Computed values

rev-vdW-DF2 gives monoclinic platinum ditelluride (PtTe2) in P21/c a volume of 25.2 Å³ per atom. In experiments on PtTe2 (P-3m1), the volume is 24.43 Å³/atom (diffraction).
r²SCAN with HSE06's shift gives amorphous Sn40Ga33Zn27 oxide (remark: a learned potential made the glass) a refractive index at 633 nm of 2.001.
GFN1-xTB (tight binding) predicts that BeSe in P-3m1 has a lowest optical phonon at the zone centre (negative if imaginary) of 92.80 cm⁻¹.
r²SCAN+U predicts that monoclinic CuAg2F6 in P21/c has an energy above hull of 18 meV/atom and a density of 5.29 g/cm³.
r2SCAN meta-GGA gives MgCrB4 in I-4m2 a states at the Fermi level per eV per atom of its element (Cr 3d) of 0.85 and a states at the Fermi level per eV per atom of its element (B 2p) of 0.097.
HSE06 hybrid DFT predicts that the (10-10) surface of hexagonal barium monoxide (BaO) in P63/mmc (7.8 Å thick layer) has a mean distance to the nearest neighbour of 2.529 Å, a distance between the film's outermost nuclei of 5.271 Å and a shortest distance between two atoms of 2.518 Å.
r²SCAN+rVV10 with HSE06 band edges gives CH on GaGeTe an electron barrier from the lower sheet into the upper of 2.64 eV.
r²SCAN0 gives tetragonal InBa3S4Cl in I4/mcm an energy of formation of -2.20 eV per atom.
r2SCAN meta-GGA gives hexagonal Ir2Ti3Ge3 in P-62m a magnetisation of 0.037 T and a spin polarisation at Fermi level of -1 %.
v2-sregTM predicts that a free-standing 2D crystal of rhombohedral platinum(IV) selenide (PtSe2) in R-3m (2-layer slab) has a calculated smallest direct gap of 1.271 eV.
r2SCAN meta-GGA predicts that Sr2PdCu in R3m (-3% biaxial strain in the (11-20) plane, other dimensions held) has a lowest optical phonon at the zone centre (negative if imaginary) of 74.95 cm⁻¹.
r2SCAN meta-GGA gives cubic CrCo2Si in Fm-3m a site moments (Co) of 1.04 μB, a site moments (Cr) of 2.05 μB and a site moments (Si) of -0.06 μB.
r2SCAN meta-GGA gives CaAl4 in I4/mmm a permittivity at 633 nm (ε1) of 6.2 and a permittivity at 633 nm (ε2) of 35.
r2SCAN meta-GGA predicts that a random solid solution of Zr0.938Mn0.062O2 in P21/c has a mean sizes of spin moments in atomic spheres (Mn) of 2.53 μB.
PBEsol+U gives cubic potassium manganese trichloride a largest spin moment on one atom of 4.558 μB. As measured, KMnCl3 (α, Pnma) has an ordered moment of 4.6 μB (for Mn).
r2SCAN meta-GGA predicts that tetragonal Al3Fe4Si in P4/mmm has a density of states within about 0.2 eV of the Fermi level of 0.769 states/eV per atom, a spin polarisation near the Fermi level of -67.44 % and a largest spin moment on one atom of 0.919 μB.
r2SCAN meta-GGA gives monoclinic Zn2IrSc8 in C2/m a net spin moment (with spin-orbit coupling) of 1.52 μB per formula unit.
r2SCAN meta-GGA predicts that NbCo5 in Cmmm has an energy of formation of 0.04 eV per atom.
r2SCAN meta-GGA predicts that Sn replacing Ge or Si at the interface between Si0.5Ge0.5 and the Si(001) substrate (at a coverage of 0.84 × 10¹⁴ atoms cm⁻²) (remark: the alloy is an ordered stand-in) has a segregation energy (from the interior of Si) of -0.04 eV, a segregation energy (from the interior of Si0.5Ge0.5) of -0.01 eV and a shift of the band offsets (Si0.5Ge0.5 less Si) of 0.00 eV.
r2SCAN meta-GGA gives triclinic AlIn3Cu4Se8 in P1 (remark: signs depend on the cell's orientation) a piezoelectric stress coefficient (e11) of 0.00 C/m², a piezoelectric stress coefficient (e12) of -0.08 C/m², a piezoelectric stress coefficient (e13) of 0.08 C/m², a piezoelectric stress coefficient (e14) of -0.06 C/m², a piezoelectric stress coefficient (e15) of 0.00 C/m² and a piezoelectric stress coefficient (e16) of -0.01 C/m².
r2SCAN meta-GGA predicts that tetragonal Al5Pt4Rh in P4/mmm has a volume of 14.2 Å³ per atom.
r2SCAN meta-GGA predicts that hexagonal Fe6TaP4 in P-6m2 has a resistivity times mean free path along worst axis of 51.6 ×10⁻¹⁶ Ω m².
r²SCAN+rVV10 predicts that LiBr7 in P-1 has a bulk modulus of 13 GPa.
HISS predicts that Ag2GeS3 in Cmc21 (on the r2SCAN structure) has a calculated band gap of 2.15 eV. As measured, it has a band gap of 1.98 eV (optical absorption edge).